Computed values

Na5InS4 (space group P21212) by r²SCAN -> volume 24.4 Å³/atom
K2LiScH6 (space group Fm-3m) by r²SCAN -> volume 13.9 Å³/atom
PtPoO4 (space group Pnna) by r²SCAN+rVV10 -> volume 12.3 Å³/atom
B2 CeAl by r²SCAN -> volume 25.8 Å³/atom
BTON (BaTaO2N) (space group Pmc2_1) by GGA-PBE -> volume 14.5 Å³/atom
SrAl2GeO6 (space group P2_1) by r²SCAN -> volume 18.2 Å³/atom
Tl3TaS4 (space group I-43m) by r²SCAN -> volume 29.1 Å³/atom; vs experimental value: volume 28.20 Å³/atom (diffraction)
Ca2Rh5B4 (space group Fmmm) by r²SCAN -> volume 13.6 Å³/atom; vs experimental value: volume 13.54 Å³/atom (diffraction)
Li2AgPb (space group F-43m) by r²SCAN -> volume 18.8 Å³/atom; vs experimental value: volume 18.61 Å³/atom (diffraction)
TlSn2F7 (space group P312) by r²SCAN+rVV10 -> volume 20.6 Å³/atom
zinc blende cadmium(II) telluride (space group F-43m), -0.8% axial strain in the [001] direction by MACE-MPA-0 (machine-learned potential) -> volume 36.8 Å³/atom; vs experimental value: unstrained CdTe (F-43m): volume 34.01 Å³/atom (diffraction)
AlB2-type yttrium diboride, at 12 GPa by BLYP -> volume 11.6 Å³/atom; vs experimental value: YB2 (P6/mmm) at ambient pressure: volume 11.98 Å³/atom (diffraction)